Simulation summary

- HZO (HfZrO4) (P-4m2): r2SCAN (remark: doubtful: two programs disagree under PBEsol) lattice thermal conductivity (κ_xx + κ_yy + κ_zz)/3 at 300 K 3.729 W m⁻¹ K⁻¹, lattice thermal conductivity perpendicular to the c axis at 300 K 4.046 W m⁻¹ K⁻¹, κ_L along the c axis at 300 K 3.097 W m⁻¹ K⁻¹, average κ_L at 300 K (isotopically pure) 3.734 W m⁻¹ K⁻¹
- zinc-blende ZnS (F-43m): PBEsol lattice thermal conductivity (κ_xx + κ_yy + κ_zz)/3 at 300 K 40.63 W m⁻¹ K⁻¹, average κ_L at 300 K (isotopically pure) 47.44 W m⁻¹ K⁻¹; vs experiment: thermal conductivity 27 W/(m K) (cubic, single crystal, undoped)
- As2GaIn (Pmn21): PET-MAD-S 1.6 (machine-learned potential) lattice thermal conductivity (κ_xx + κ_yy + κ_zz)/3 at 300 K 15.91 W m⁻¹ K⁻¹, average κ_L at 300 K (isotopically pure) 16.01 W m⁻¹ K⁻¹; vs experiment: In0.5Ga0.5As (alloy, F-43m): thermal conductivity 0.05 W/(cm K) (polycrystal, lattice part, minimum of the alloy series)
- wurtzite beryllium oxide: PET-OMat-S+D3(BJ) (machine-learned potential) lattice thermal conductivity (κ_xx + κ_yy + κ_zz)/3 at 300 K 353.8 W m⁻¹ K⁻¹, lattice thermal conductivity perpendicular to the c axis at 300 K 355.3 W m⁻¹ K⁻¹, κ_L along the c axis at 300 K 350.8 W m⁻¹ K⁻¹, average κ_L at 300 K (isotopically pure) 360.7 W m⁻¹ K⁻¹; vs experiment: thermal conductivity 240 W/(m K) (substrate ceramic), thermal conductivity 370 W/(m K) (bromellite, in the basal plane), thermal conductivity 2.5 W/(cm K), or 250 W/(m K) (approximate)
- NOSb (Cc): PET-OMAD-S (machine-learned potential) lattice thermal conductivity (κ_xx + κ_yy + κ_zz)/3 at 300 K 5.469 W m⁻¹ K⁻¹, average κ_L at 300 K (isotopically pure) 5.482 W m⁻¹ K⁻¹
- As3Ga5Sb2 (Imm2): PET-MAD-S 1.6 (machine-learned potential) lattice thermal conductivity (κ_xx + κ_yy + κ_zz)/3 at 300 K 18.97 W m⁻¹ K⁻¹, average κ_L at 300 K (isotopically pure) 19.32 W m⁻¹ K⁻¹
- ZnSiN2 (R3m), at 9 GPa: PET-OMat-S (machine-learned potential) lattice thermal conductivity (κ_xx + κ_yy + κ_zz)/3 at 300 K 56.87 W m⁻¹ K⁻¹, lattice thermal conductivity perpendicular to the c axis at 300 K 61.89 W m⁻¹ K⁻¹, κ_L along the c axis at 300 K 46.84 W m⁻¹ K⁻¹, average κ_L at 300 K (isotopically pure) 66.29 W m⁻¹ K⁻¹
- spinel cadmium indate (Fd-3m): PET-MAD-S 1.6 (machine-learned potential) lattice thermal conductivity (κ_xx + κ_yy + κ_zz)/3 at 300 K 12.65 W m⁻¹ K⁻¹, average κ_L at 300 K (isotopically pure) 12.75 W m⁻¹ K⁻¹
- RuIn3 (P42/mnm), -2.4% biaxial strain in the (110) plane: PET-OMat-S (machine-learned potential) lattice thermal conductivity (κ_xx + κ_yy + κ_zz)/3 at 300 K 3.371 W m⁻¹ K⁻¹, lattice thermal conductivity perpendicular to the c axis at 300 K 3.655 W m⁻¹ K⁻¹, κ_L along the c axis at 300 K 2.802 W m⁻¹ K⁻¹, average κ_L at 300 K (isotopically pure) 3.384 W m⁻¹ K⁻¹; vs experiment: unstrained RuIn3 (P42/mnm): thermal conductivity 2 W/(m K) (polycrystal, 290 K, steady state)
- Ba7SrO8 (P-6m2): r2SCAN lattice thermal conductivity (κ_xx + κ_yy + κ_zz)/3 at 300 K 2.769 W m⁻¹ K⁻¹, lattice thermal conductivity perpendicular to the c axis at 300 K 2.500 W m⁻¹ K⁻¹, κ_L along the c axis at 300 K 3.306 W m⁻¹ K⁻¹, average κ_L at 300 K (isotopically pure) 2.773 W m⁻¹ K⁻¹
- MgZn2Te3 (Imm2): PET-OMAD-S (machine-learned potential) lattice thermal conductivity (κ_xx + κ_yy + κ_zz)/3 at 300 K 12.40 W m⁻¹ K⁻¹, average κ_L at 300 K (isotopically pure) 12.82 W m⁻¹ K⁻¹